First-principles data

trigonal Mn2Ga2S5 (manganese gallium sulfide) (P-3m1), NM calculation
functional: r²SCAN-L
computed band gap Eg: 0.0 eV
experiment: Mn2Ga2S5 (P-3m1): band gap = 1.58 eV (powder, diffuse reflectance)

Ca8PtN4 (F-43m)
functional: HSE
electronic part of the relative permittivity (εel): 10.9
real part of the refractive index: 3.30
birefringence Δn: 0.000
reflectance R (hν < Eg): 0.286
electronic polarizability: 53.7 Å³ per formula unit

non-crystalline SnO2-Ga2O3-In2O3 (molar ratio 85.7:9.1:5.1)
functional: r²SCAN+rVV10
remark: a learned potential made the glass; this method failed its lab check; its conductivities tend to be low
harmonic (Allen-Feldman) thermal conductivity at 100 K: 0.419 W/mK
harmonic (Allen-Feldman) thermal conductivity at 150 K: 0.559 W/mK
harmonic (Allen-Feldman) thermal conductivity at 200 K: 0.658 W/mK
harmonic (Allen-Feldman) thermal conductivity at 250 K: 0.727 W/mK
harmonic (Allen-Feldman) thermal conductivity at 400 K: 0.838 W/mK
harmonic (Allen-Feldman) thermal conductivity at 500 K: 0.872 W/mK

SrP2 (P21/c)
functional: r²SCAN
effective mass of holes at 7° to the ab-plane normal: 0.55 m_0
mh* (∥ b): 0.87 m_0
valence-band hole effective mass at an angle of 7° to a: 2.5 m_0

Ga2Te5 (C2/m)
functional: r²SCAN+rVV10
average on-site IFC (Ga): 120 N/m
average on-site IFC (Te): 90 N/m

Ca3Zn2Ge2 (C2/m)
functional: r²SCAN
reflectance at 450 nm: 49 %
reflectance at 550 nm: 52 %
reflectance at 633 nm: 50 %
reflectance at 650 nm: 48 %

triclinic Rb7DyFe6O2(PO4)8 (P-1)
functional: r²SCAN+U
remark: 4f levels left out
distance to the convex hull: 0.0 meV atom⁻¹
D_calc: 3.81 g/cm3
net magnetic moment excluding 4f moments: 10.00 μB per formula unit

orthorhombic sodium iron trifluoride (Cmcm)
functional: HSE
computed direct band gap: 4.08 eV

triclinic C20H28CoNa2O26 (P-1)
functional: HSE
computed band gap Eg: 2.9 eV

rhombohedral MgTiSn(PO4)3 (R3c)
functional: r²SCAN+U
mean Bader charge on magnesium atoms: 1.80 e
mean Bader charge on titanium atoms: 2.16 e
mean Bader charge on tin atoms: 2.75 e
mean Bader charge on phosphorus atoms: 3.91 e
mean Bader charge on oxygen atoms: -1.54 e

orthorhombic K-Cu-Sn compound K3CuSn4 (Pmmn)
functional: r²SCAN
number of electrons in occupied 3p states per K atom: 6.0
K 3p-band center vs. VBM (occupied states): -14.92 eV
number of electrons in occupied 3d states per Cu atom: 9.8
Cu 3d-band center vs. VBM (occupied states): -2.42 eV
number of electrons in occupied 5s states per Sn atom: 1.6
Sn 5s-band center vs. VBM (occupied states): -6.29 eV

monoclinic Sr-Ca-Bi compound SrCa5Bi6 (P2/m)
functional: r²SCAN+rVV10
N(EF): 0.27 per eV per atom

tetragonal Y-Cu compound Y3Cu2 (P4/mbm)
functional: r²SCAN
modulus of rigidity (G): 25.9 GPa
modulus of elasticity in tension: 68.4 GPa
ν: 0.32
D_calc: 5.55 g/cm3
K: 63.3 GPa
universal anisotropy index (5G_V/GR + KV/KR − 6): 0.38

pyroxmangite (MnSiO3) (P-1)
functional: r²SCAN+U
D_calc: 3.75 g/cm3
decomposition energy (negative if stable): -5 meV atom⁻¹
experiment: MnSiO3 (triclinic, P-1): density = 3.71 g/cm³

monoclinic Mg-Pd-Zn compound MgPd2Zn3 (C2/m)
functional: r²SCAN
dNN(Pd–Zn): 2.58 Å
dNN(Mg–Pd): 2.69 Å

trigonal NaTlOsBr6 (sodium thallium osmium bromide) (P-31c)
functional: r²SCAN+rVV10
formation energy per atom: -0.7 eV atom⁻¹